Computed values

r²SCAN run on Y₃ScIr₄ (P4/mmm) finished: plasma frequency = 5.34 eV, rms Fermi velocity = 8.88 ×10⁵ m/s, resistivity times mean free path = 15.9 ×10⁻¹⁶ Ω m², lowest plasma frequency = 4.79 eV, highest plasma frequency = 6.30 eV, resistivity times mean free path along best axis = 10.7 ×10⁻¹⁶ Ω m²
r²SCAN + SOC run on fluor-topaz (Al₂SiO₄F₂), electrons finished: highest power factor over relaxation time (300 K) = 2.8 ×10¹⁰ W/(m K² s), highest power factor over relaxation time (600 K) = 7.8 ×10¹⁰ W/(m K² s), highest power factor over relaxation time (900 K) = 14 ×10¹⁰ W/(m K² s)
r²SCAN run on orthorhombic Mo₂C finished: electrons per atom (filled shells, Mo 4d) = 5.1, band centre from the Fermi level (filled shells, Mo 4d) = -3.42 eV, electrons per atom (filled shells, C 2p) = 3.2, band centre from the Fermi level (filled shells, C 2p) = -5.48 eV
r²SCAN + SOC run on Be₂(BO₃)(OH) (Pbca), electrons finished: highest power factor over relaxation time (300 K) = 3.2 ×10¹⁰ W/(m K² s), highest power factor over relaxation time (900 K) = 18 ×10¹⁰ W/(m K² s)
r²SCAN+D3(BJ) run on SiTe₂ (Ibam) finished: density = 4.518 g/cm³, mean distance to the nearest neighbour = 2.522 Å, lattice constant a = 6.775 Å, lattice constant b = 9.553 Å, lattice constant c = 6.435 Å, mean distance from Te to its 2 nearest neighbours = 2.522 Å; vs experiment: SiTe2 (CdI2 type, P-3m1): density = 4.39 g/cm³ (pycnometry)
G0W0 from r²SCAN run on chalcopyrite AgAlTe₂, r2SCAN+rVV10 optimized structure finished: calculated band gap = 2.3 eV; vs experiment: band gap = 2.27 eV
r²SCAN+rVV10 run on Cd2Ga3P3Se2 (Cmc21) finished: volume = 23 Å³/atom
HSE run on defect chalcopyrite HgAl2Se4 (I-4), Se on Hg's site finished: transition level above valence band (+2/+1) = 0.28 eV, transition level below conduction band (+2/+1) = 2.13 eV, transition level above valence band (+1/0) = 0.74 eV, transition level below conduction band (+1/0) = 1.67 eV, transition level above valence band (0/-2) = 1.92 eV, transition level below conduction band (0/-2) = 0.49 eV
GGA-PBEsol run on Hg₂Be₃Se₃Te₂ (Cm), uniaxial [010] strain of +2%, laterally clamped finished: hole mass (harmonic mean over directions) = 0.377 m_e, energy relative to the unstrained cell = 2.579 meV/atom, uniaxial stress, positive in tension = 1.784 GPa
HSEsol run on RuAuZnSn (F-43m) (remark: doubtful: differences from other cells or methods may come from unequal k-meshes, smearings or other settings; without LO-TO splitting) finished: top optical phonon = 170 cm-1
GGA-PBEsol run on LaYO2 (R-3m), at 4.5 GPa finished: lowest optical phonon at the zone centre (negative if imaginary) = 91.28 cm⁻¹
r²SCAN run on AgScV₂O₇ (C2) finished: bulk over shear modulus = 2.73, longitudinal sound speed = 5.92 km/s, transverse sound speed = 2.94 km/s, mean sound speed = 3.30 km/s, Debye temperature = 410 K, minimum lattice thermal conductivity = 1.1 W/(m K)
r²SCAN run on InW₂N₅ (Cmcm) finished: calculated least direct gap = 1.11 eV
r²SCAN+rVV10 run on RbPaTe₂Cl (P2₁/m) finished: field gradient Vzz (Rb) = -1.84 ×10²¹ V/m², field gradient's asymmetry (Rb) = 0.56, quadrupole coupling size (Rb) = 5.94 MHz, highest NQR line (Rb) = 3.12 MHz, field gradient Vzz (Cl) = 3.05 ×10²¹ V/m², field gradient's asymmetry (Cl) = 0.08
r²SCAN + SOC run on Pt₂CdZn (P4/mmm), electrons (remark: The undoped crystal's own electrons and holes change the coefficient by 10 μV/K or more up to 10²¹ per cm³ at 300 K, up to 10²¹ at 600 K and up to 10²¹ at 900 K, and the second set's often at heavier doping and lower temperature too. Those values hang on the overlap, and on giving electrons and holes the same relaxation time) finished: highest power factor over relaxation time (300 K) = 0.0035 ×10¹⁰ W/(m K² s), highest power factor over relaxation time (600 K) = 0.012 ×10¹⁰ W/(m K² s), highest power factor over relaxation time (900 K) = 0.031 ×10¹⁰ W/(m K² s)
r²SCAN with HSE06 band edges run on wurtzite-stannite Cu₂ZnSiSe₄, Cu_Zn, at the chemical potential limit most favorable to the defect finished: formation energy with Fermi level at valence band top (charge 0) = 0.56 eV, formation energy with Fermi level at valence band top (charge -1) = 0.63 eV
r²SCAN+rVV10 with HSE06 band edges run on hexagonal Na₃Sb(0001)/TiO₂(101) (P4₂/mnm) interface finished: valence offset (film less substrate) = 2.81 eV, conduction offset (film less substrate) = 0.324 eV
GGA-PBEsol run on LaPtAsF (P4/nmm) finished: elastic constant C33 = 164.6 GPa, elastic constant C44 = 63.14 GPa, Poisson's ratio (Hill average) = 0.314, longitudinal speed of sound in a polycrystal = 4.255 km/s, transverse speed of sound in a polycrystal = 2.217 km/s, elastic Debye temperature = 284.4 K
r²SCAN+rVV10 run on HgBe3Te4 (I-42m), (102) surface finished: surface ionization energy = 5.5 eV
PET-OMat-S (machine-learned potential) run on Pt₂NiRu₃ (R3m) finished: energy of formation = 0.6 eV/atom
r²SCAN run on BaPdZn₃ (Imma) finished: volume = 22 Å³/atom
MACE-MPA-0+D3(BJ) (machine-learned potential) run on C₅FeO₅ (C2/c), P = 4 GPa (remark: doubtful: it relaxed to a cell whose proportions differ from the given one's by over 8%) finished: volume = 13 Å³/atom; vs experiment: C5FeO5 (C2/c) at ambient pressure: volume = 16.01 Å³/atom (diffraction)
r²SCAN run on Zr₂GaP (P2₁/m) finished: states at the Fermi level per eV per atom of its element (Zr 4d) = 0.45, states at the Fermi level per eV per atom of its element (Ga 4s) = 0.013, states at the Fermi level per eV per atom of its element (Ga 4p) = 0.11, states at the Fermi level per eV per atom of its element (P 3p) = 0.063
r²SCAN+rVV10 with HSE06 band edges run on Ir(001) on a cubic perovskite-type KTaO₃(110) substrate finished: electron barrier = 0.187 eV